DFT results

Mg3BN3 (P4/mmm) was studied in DFT (LDA) (remark: doubtful: it includes the strain energy of another functional's geometry), where its energy of formation equals -1.1 eV per atom.

cubic perovskite KMgF3 was studied in vdW-DF-cx, where its energy of formation equals -3.4 eV per atom.

Br on Se's site in Ge4Se9 (Pca21) (site 4a at 0.15 0.34 0.48) was studied in r2SCAN+rVV10 with HSE06 band edges, where its transition level above valence band (+1/0) equals 1.26 eV, its transition level below conduction band (+1/0) equals 1.02 eV, its transition level above valence band (0/-1) equals 1.26 eV and its transition level below conduction band (0/-1) equals 1.01 eV.

Within MACE-MPA-0 (machine-learned potential), Ca3GaO (Pm-3m) (+0.8% biaxial strain in the (001) plane) is found to have an energy relative to the unstrained cell of 0.635 meV/atom and a mean in-plane stress, positive in tension of 0.568 GPa.

Heusler Mn2VGa was studied in r2SCAN+D4, where its lattice constant a equals 6.027 Å. As measured, it has a = 5.895 Å (polycrystal, 295 K, neutron diffraction).

SrLa2HfO6 (R3) (at 300 K) was studied in DFT-r2SCAN, where its median free path (heat carriers) equals 69 nm, its median speed (heat carriers) equals 2.6 km/s and its median lifetime (heat carriers) equals 19 ps.

Within DFT-r2SCAN, Hf3Zr3MnSb2 (P-62m) is found to have a mean Bader basin volume (Hf) of 18.5 Å³, a mean Bader basin volume (Zr) of 17.6 Å³, a mean Bader basin volume (Mn) of 22.6 Å³ and a mean Bader basin volume (Sb) of 30.8 Å³.

thortveitite-type Cd2V2O7 was studied in GW (G0W0@r2SCAN), where its computed band gap equals 4.3 eV.